Computed values

When Fe6Rh5Pd (Immm) is calculated with r2SCAN, the energy above hull is 31 meV/atom, the cohesive energy is 5.13 eV/atom, the states at Fermi level is 0.78 per eV per atom, the unenhanced Sommerfeld coefficient is 22.0 mJ/(mol K²) and the density is 9.81 g/cm³.
We ran PBEsol+DMFT on the (0001) surface plane of Mg6Ir2Rh (#164) (8.4 Å thick film) and found that its electronic heat capacity coefficient γ is 10.224 mJ/(mol K²).
When LaY2ScO (#123) is calculated with r2SCAN, the energy above hull is 82 meV/atom, the cohesive energy is 5.02 eV/atom, the states at Fermi level is 0.87 per eV per atom, the unenhanced Sommerfeld coefficient is 10.25 mJ/(mol K²) and the density is 5.11 g/cm³.
We ran PBEsol+DMFT on Ta4VB6 (#10) and found that its electronic heat capacity coefficient γ is 10.30 mJ/(mol K²).
When Sr2HoIrO6 (#12) is calculated with r2SCAN, the energy above hull is 0.0 meV/atom, the states at Fermi level is 0.30 per eV per atom, the unenhanced Sommerfeld coefficient is 7.1 mJ/(mol K²), the density is 7.64 g/cm³, the net moment without 4f moments is 2 μB per formula unit and the formation energy with spin-orbit coupling is -2.632 eV/atom.
We ran PBEsol+DMFT on SmRuGe (P4/nmm) and found that its electronic heat capacity coefficient γ is 5.334 mJ/(mol K²).
We ran PBEsol+DMFT on VZn3 (Pm-3m) and found that its electronic heat capacity coefficient γ is 7.228 mJ/(mol K²).
When Co3Sn2 with 4 of 8 Sn atoms replaced by Ga is calculated with r2SCAN, the volume change on forming from the elements is -9.76 %, the heat of formation is 0.000423 eV/atom and the energy above competing phases is 0.079 eV/atom.
We ran r2SCAN on Mn3Ni3Sn2 (R3m) and found that its energy above hull is 45 meV/atom, its cohesive energy is 3.95 eV/atom, its states at Fermi level is 0.46 per eV per atom, its unenhanced Sommerfeld coefficient is 8.64 mJ/(mol K²), its density is 8.44 g/cm³ and its formation energy with spin-orbit coupling is -0.176 eV/atom.
We ran r2SCAN on SrPd2Zn4 (#136) and found that its energy above hull is 6 meV/atom, its cohesive energy is 2.77 eV/atom, its states at Fermi level is 0.30 per eV per atom, its unenhanced Sommerfeld coefficient is 4.97 mJ/(mol K²) and its density is 7.57 g/cm³.
We ran PET-OMAD-S (machine-learned potential) on TaMo3 (#123) and found that its lowest optical phonon at the zone centre (negative if imaginary) is 123.9 cm⁻¹, its mean linear thermal expansion coefficient at 300 K is 5.409 10⁻⁶/K, its thermal expansion coefficient across the c axis at 300 K is 5.330 10⁻⁶/K, its thermal expansion coefficient along the c axis at 300 K is 5.567 10⁻⁶/K, its mean Grüneisen parameter at 300 K is 1.581 and its heat capacity at constant pressure at 300 K is 94.16 J/(mol K).
We ran r2SCAN on MgPa4O10 (#87) and found that its vibrational entropy (50 K) is 26 J/(mol K), its vibrational entropy (100 K) is 92 J/(mol K), its vibrational entropy (200 K) is 230 J/(mol K), its vibrational entropy (298 K) is 345 J/(mol K), its vibrational entropy (600 K) is 580 J/(mol K) and its vibrational entropy (1000 K) is 766 J/(mol K).
We ran r2SCAN on Pd5Pt4Ge4 (#87) and found that its energy above hull is 51 meV/atom, its cohesive energy is 4.94 eV/atom, its states at Fermi level is 0.27 per eV per atom, its unenhanced Sommerfeld coefficient is 8.3 mJ/(mol K²), its density is 13.39 g/cm³ and its formation energy with spin-orbit coupling is -0.397 eV/atom.
When a sheet of CoSe2 (P-3m1) (3 layers) is calculated with PBEsol+DMFT, the electronic heat capacity coefficient γ is 4.938 mJ/(mol K²).
We ran r2SCAN on Fe3Al (#10) and found that its energy above hull is 47 meV/atom, its cohesive energy is 4.54 eV/atom, its states at Fermi level is 0.44 per eV per atom, its unenhanced Sommerfeld coefficient is 4.12 mJ/(mol K²) and its density is 6.61 g/cm³. In experiments on Fe3Al (Fm-3m), the density is 6.72 g/cm³.
We ran r2SCAN on Cu4O(PO4)2 (Pnma) and found that its isochoric heat capacity (50 K) is 45 J/(mol K), its isochoric heat capacity (100 K) is 114 J/(mol K), its isochoric heat capacity (200 K) is 206 J/(mol K), its isochoric heat capacity (298 K) is 260 J/(mol K), its isochoric heat capacity (600 K) is 332 J/(mol K) and its isochoric heat capacity (1000 K) is 357 J/(mol K).
When amorphous 82SiO2·12.4Al2O3·5.6CaO is calculated with r2SCAN+rVV10 (remark: a learned potential made the glass), the vibrational entropy at 300 K is 1.73 k_B per atom and the zero-point energy is 100 meV/atom.
When LaMg5Ir2 (#71) is calculated with r2SCAN, the energy above hull is 13 meV/atom, the cohesive energy is 3.76 eV/atom, the states at Fermi level is 0.39 per eV per atom, the unenhanced Sommerfeld coefficient is 7.44 mJ/(mol K²), the density is 6.31 g/cm³ and the formation energy with spin-orbit coupling is -0.401 eV/atom.
When Hf10NiSnSb4 (#97) is calculated with r2SCAN, the energy above hull is 24 meV/atom, the cohesive energy is 5.63 eV/atom, the states at Fermi level is 0.61 per eV per atom, the unenhanced Sommerfeld coefficient is 22.9 mJ/(mol K²), the density is 12.23 g/cm³ and the formation energy with spin-orbit coupling is -0.526 eV/atom.
When TaCr3Al2C2 (#156) is calculated with r2SCAN, the energy above hull is 92 meV/atom, the cohesive energy is 5.30 eV/atom, the states at Fermi level is 0.51 per eV per atom, the unenhanced Sommerfeld coefficient is 9.60 mJ/(mol K²), the density is 7.08 g/cm³ and the formation energy with spin-orbit coupling is -0.202 eV/atom.
We ran PBEsol+DMFT on Sc2HfRh2 (#164) and found that its electronic heat capacity coefficient γ is 7.150 mJ/(mol K²).
When NiRh2Te2 (#72) is calculated with r2SCAN, the energy above hull is 32 meV/atom, the cohesive energy is 4.30 eV/atom, the states at Fermi level is 0.34 per eV per atom, the unenhanced Sommerfeld coefficient is 4.05 mJ/(mol K²), the density is 9.93 g/cm³ and the formation energy with spin-orbit coupling is -0.272 eV/atom.
We ran r2SCAN on Sr2IrSnN (#123) and found that its energy above hull is 128 meV/atom, its cohesive energy is 4.38 eV/atom, its states at Fermi level is 0.63 per eV per atom, its unenhanced Sommerfeld coefficient is 7.45 mJ/(mol K²), its density is 6.93 g/cm³ and its formation energy with spin-orbit coupling is -0.621 eV/atom.
We ran r2SCAN, quasi-harmonic to first order, at constant pressure, with the electrons' part, if any on MgPd2 (#62) and found that its heat capacity at constant pressure at 300 K by r2SCAN is 72.6 J/(mol K).
When Ta3Al5 (#65) is calculated with r2SCAN, the energy above hull is 82 meV/atom, the cohesive energy is 5.49 eV/atom, the states at Fermi level is 0.40 per eV per atom, the unenhanced Sommerfeld coefficient is 7.60 mJ/(mol K²), the density is 8.70 g/cm³ and the formation energy with spin-orbit coupling is -0.267 eV/atom.
We ran r2SCAN on MgAg6In (P4/mmm) and found that its energy above hull is 4 meV/atom, its cohesive energy is 2.75 eV/atom, its states at Fermi level is 0.26 per eV per atom, its unenhanced Sommerfeld coefficient is 4.88 mJ/(mol K²) and its density is 9.12 g/cm³.
When D019 Ni3In is calculated with PBEsol+DMFT at 600 K with a fixed double counting, the magnetic ions' share of the states at the poorer edge of the gap by DMFT, taken as 0 if there is no gap or a wide band sets it is 0.00 % and the electronic heat capacity coefficient by DMFT is 27.12 mJ/(mol K²). In experiments on it, the Sommerfeld coefficient is 51.6 mJ/(mol K²) (with the phonons' share taken from Ni₃Sn, at a low temperature, from the heat capacity, on a sintered polycrystal).
When FrUSe2 (P63/mmc) is calculated with r2SCAN+rVV10, the energy above hull is 0.0 meV/atom, the states at Fermi level is 0.10 per eV per atom, the unenhanced Sommerfeld coefficient is 1.00 mJ/(mol K²), the density is 7.46 g/cm³ and the formation energy with spin-orbit coupling is -1.557 eV/atom.
We ran r2SCAN on Y2MgIr5B2 (#127) and found that its energy above hull is 25 meV/atom, its cohesive energy is 6.56 eV/atom, its states at Fermi level is 0.29 per eV per atom, its unenhanced Sommerfeld coefficient is 6.9 mJ/(mol K²), its density is 13.45 g/cm³ and its formation energy with spin-orbit coupling is -0.740 eV/atom.
When SrGeO3 (#221) is calculated with r2SCAN, the vibrational entropy (50 K) is 4.0 J/(mol K), the vibrational entropy (100 K) is 21.5 J/(mol K), the vibrational entropy (200 K) is 64.0 J/(mol K), the vibrational entropy (298 K) is 100.0 J/(mol K), the vibrational entropy (600 K) is 176.5 J/(mol K) and the vibrational entropy (1000 K) is 237.5 J/(mol K).
We ran r2SCAN on Zr6C2ON3 (#12) and found that its energy above hull is 11 meV/atom, its cohesive energy is 7.37 eV/atom, its states at Fermi level is 0.23 per eV per atom, its unenhanced Sommerfeld coefficient is 6.6 mJ/(mol K²) and its density is 7.00 g/cm³.
When a-Hf0.6Si0.4O0.8N0.8 is calculated with r2SCAN+rVV10 (remark: a learned potential made the glass), the vibrational entropy at 300 K is 2.07 k_B per atom and the zero-point energy is 84.0 meV/atom.